ordered CoGa0.5Al0.5 in P4/mmm, #123 by r2SCAN -> compression modulus 201 GPa
gamma-tellurium dioxide, Fe atom occupying a Te lattice site (FeTe) by r2SCAN with HSE06 band edges -> charge-state transition level (-2/-1) referenced to the VBM 2.92 eV, charge-state transition level (-2/-1) under the CBM 1.33 eV, charge-state transition level (-4/-2) referenced to the VBM 3.80 eV, charge-state transition level (-4/-2) under the CBM 0.44 eV
NdRhSi3 in I4mm by r2SCAN -> occupation n_5d per Nd atom 2.3, occupied Nd 5d band center relative to the Fermi level -3.29 eV, occupation n_4d per Rh atom 8.4, occupied Rh 4d band center relative to the Fermi level -3.70 eV, occupation n_3p per Si atom 2.7, occupied Si 3p band center relative to the Fermi level -4.05 eV
xenotime-type scandium arsenate, Sc vacancy (VSc) by r2SCAN with HSE06 band edges (remark: further charges may be stable) -> charge-state transition level (-1/+1) referenced to the VBM 1.34 eV, charge-state transition level (-1/+1) under the CBM 4.66 eV, charge-state transition level (-3/-2) referenced to the VBM 2.01 eV, charge-state transition level (-3/-2) under the CBM 3.99 eV
MnFeB in Fmmm, (131) surface by RPBE (remark: on (131), next to Fe and Mn, at a higher saddle than the lowest, with the bond at 1.77 Å) -> ETS for N2 dissociation in RPBE 0.52 eV
Ba3GeO4 in Pmn2_1, #31, free holes by HSE06 with spin–orbit coupling -> peak thermoelectric power factor per relaxation time at 300 K 8.6 ×10¹⁰ W/(m K² s), peak thermoelectric power factor per relaxation time at 600 K 26 ×10¹⁰ W/(m K² s), peak thermoelectric power factor per relaxation time at 900 K 44 ×10¹⁰ W/(m K² s)
VSb2O5 in Pnma, at 300 K by r2SCAN+U -> κL 2.6 W/m·K, lattice thermal conductivity κl in the absence of isotopic disorder 2.6 W/m·K, lattice thermal conductivity κL for 100 nm grains 2.1 W/m·K, thermal diffusivity α (lattice only) 1.2 mm²/s, constant-volume volumetric heat capacity ρc_v 2.11 MJ/(m³ K), anharmonic phonon linewidth as a percentage of phonon frequency (weighted by heat capacity) 2.3
Pb2KCuS2F2 in P-4m2 by SevenNet-0 (machine-learned potential) (remark: without LO-TO splitting) -> highest phonon wavenumber at q = 0 (without LO–TO splitting) 288 cm-1
amorphous arsenic-tellurium-selenium (5 at.% As, 49 at.% Te and 46 at.% Se) by r2SCAN+rVV10 (remark: a learned potential made the glass; this method failed its lab check; its conductivities tend to be low) -> Allen-Feldman thermal conductivity at 100 K 0.130 W/m·K, Allen-Feldman thermal conductivity at 150 K 0.134 W/m·K, Allen-Feldman thermal conductivity at 200 K 0.136 W/m·K, Allen-Feldman thermal conductivity at 250 K 0.137 W/m·K, Allen-Feldman thermal conductivity at 400 K 0.138 W/m·K, Allen-Feldman thermal conductivity at 500 K 0.138 W/m·K
Li2In2GeSe6 in Cc, #9 by B3LYP -> atomic volume 28 Å³/atom; vs expt.: volume = 25.68 Å³/atom (296 K, diffraction)
Mo2InC in R3m, #160 by PBEsol -> lowest zone-center optical phonon frequency (negative if imaginary) 85.60 cm-1, ab-plane electron-phonon resistivity at 300 K 18.32 uOhm cm, ρph(300 K) along c 48.67 uOhm cm, dimensionless electron–phonon coupling λel-ph 0.568, mean free path of electrons at 300 K 5.242 nm
Zn(H2PO4)2·2H2O in P21/c by r2SCAN+rVV10 -> conduction-band effective mass 0.49 m₀
K2HgSnSe4 in I-42m, #121 by r2SCAN+rVV10 shifted to the HSE06 gap -> static refractive index n(0) 2.49, ε_inf 6.22, index of refraction at 589 nm 2.76, double refraction at long wavelengths 0.290, Δn at 589 nm 0.349, direct optical absorption onset E_onset at 1 μm⁻¹ 2.51 eV
Cs3TaO4 in Imm2, #44 by LAK (remark: doubtful) -> hole eff. mass (directional harmonic avg.) 4.460 m₀
Zr10Si7 in P-31m, #162 by r2SCAN -> L* 74, CIELAB a* (+ red, − green) 0.00, color parameter b* 2, C*ab 2
ordered Sr0.5Ca0.5RuGe in P4mm, #99 by r2SCAN -> density of states at the Fermi energy 0.29 per eV per atom
Na3Mn3USe8 in R-3m, #166 by r2SCAN -> bandgap calculated with spin–orbit coupling (SOC) 0.00 eV
Ca2Ni12P7(10-10) surface in P-6, #174, NiP termination above Ni and, on the other side, Ni termination above P and Ca by r2SCAN -> γ_avg 1.16 J/m^2, mean tensile surface stress averaged over in-plane directions 0.9 N/m
R-3m RbHoO2 (10-14)/P4_2/mnm GeO2 (110) interface by r2SCAN+rVV10 with HSE06 band edges (remark: 4f levels left out) -> ΔEv (RbHoO2 relative to GeO2) 1.06 eV, ΔEc (RbHoO2 relative to GeO2) 2.38 eV
TaO2 (tantalum dioxide) in P2_1/c, #14 by r2SCAN -> E_form -2.8 eV/atom
SrY4Pd5 in P4/mmm, #123 by r2SCAN -> ⟨V_Bader⟩(Sr) 19.7 Å3, ⟨V_Bader⟩(Y) 15.4 Å3, ⟨V_Bader⟩(Pd) 28.2 Å3
Ba2SrIrO6 in C2/m by r2SCAN -> F_vib(50 K) 52 meV atom⁻¹, F_vib(100 K) 49 meV atom⁻¹, F_vib(200 K) 33 meV atom⁻¹, F_vib(298 K) 9 meV atom⁻¹, F_vib(600 K) -102 meV atom⁻¹, F_vib(1000 K) -307 meV atom⁻¹
Ca2LaPtO6 in P21/c by r2SCAN -> log-log slope of magnetic moment versus volume 0.09
AgInGeS3 in Cmcm, #63 by r2SCAN shifted to the HSE06 gap -> static refractive index n(0) 3.00, ε_inf 9.03, index of refraction at 589 nm 3.47, double refraction at long wavelengths 0.277, Δn at 589 nm 0.432, direct optical absorption onset E_onset at 1 μm⁻¹ 1.80 eV